First-principles data

crystal  symmetry  case  method  remark  result  measured
In2HfI2Br4  C2/m  -  r2SCAN+rVV10  -  b-axis hole effective mass 0.71 m_0; hole effective mass at 13° from the a axis 1.2 m_0; hole effective mass at 13 degrees from the direction perpendicular to the ab plane 1.8 m_0  -
amorphous B40H31N29 at 2.009 g/cm³  -  -  r2SCAN+rVV10  a learned potential made the glass; this method failed its lab check; its conductivities tend to be low  Allen-Feldman thermal conductivity at 100 K 0.381 W m⁻¹ K⁻¹; Allen-Feldman thermal conductivity at 150 K 0.615 W m⁻¹ K⁻¹; Allen-Feldman thermal conductivity at 200 K 0.827 W m⁻¹ K⁻¹; Allen-Feldman thermal conductivity at 250 K 1.01 W m⁻¹ K⁻¹; Allen-Feldman thermal conductivity at 400 K 1.40 W m⁻¹ K⁻¹; Allen-Feldman thermal conductivity at 500 K 1.56 W m⁻¹ K⁻¹  -
KTl2CrBr6  R-3  -  r2SCAN+U+rVV10  -  heat of formation -1.15 eV/atom  -
FeCo5Te6  R-3, no. 148  -  PBEsol  -  isotropic aggregate VP 4.872 km/s; transverse elastic wave velocity in the polycrystal 2.587 km/s; θD from elastic constants 336.9 K  -
InZn2  R-3m  -  MACE-MPA-0 (machine-learned potential)  -  minimum optical phonon frequency ω_min at the Γ point (imaginary modes negative) 93.10 cm-1  -
TaVNiPt  Pmmm  -  r2SCAN  -  size of the V NMR quadrupolar coupling CQ 3.63 MHz; highest nuclear quadrupole resonance frequency of vanadium 0.763 MHz; EFG tensor eigenvalue Vzz for Ni -2.59 ×10²¹ V/m²; (Vxx − Vyy)/Vzz at the Ni site 0.18; size of the Ni NMR quadrupolar coupling CQ 10.1 MHz; highest nuclear quadrupole resonance frequency of nickel 5.09 MHz  -
CaWF5  P2_1/c, no. 14  -  r2SCAN+U  -  atomic volume 15.5 Å3/atom  -
C22H14Cl2F4N6O2Zn  C2  -  r2SCAN+rVV10  -  energy above the convex hull 293 meV per atom; cohesive energy (E_coh) 5.11 eV/atom; D_calc 1.84 g/cm³  -
calcium-intercalated graphite (CaC6)  -  -  r2SCAN  -  highest lattice vibrational frequency 1490 cm-1; first moment of the normalized phonon density of states 747 cm-1; equivalent Debye temperature for the first phonon frequency moment 1433 K; widest gap in the phonon density of states 0 cm-1; E_ZPE 138.9 meV per atom; specific isochoric heat capacity cv at T = 298 K 0.734 J/(g K)  Debye temperature 598 K (calorimetric, relaxation calorimetry)
LiNbO3-type ZnGeO3  R3c  (11-20) surface, ending in O over O and O  r2SCAN  -  surface formation energy 1.32 J/m^2  -
FeGa2Se4  I-4, no. 82  -  r2SCAN  -  atomic volume 24.4 Å3/atom  -
Cs2PbCl2At2  I4/mmm, no. 139  +2% axial strain along [110] at fixed cross-section  r2SCAN  -  minimum optical phonon frequency ω_min at the Γ point (imaginary modes negative) 21.01 cm-1; relative permittivity εr (electronic contribution, averaged over directions) 3.609; long-wavelength refractive index n∞ averaged over polarisation directions 1.900  -